[experimental] FePt (P4/mmm, 2 atoms per cell, X-ray diffraction): volume of the conventional unit cell = 27.59 Å³, or 13.80 Å³ per atom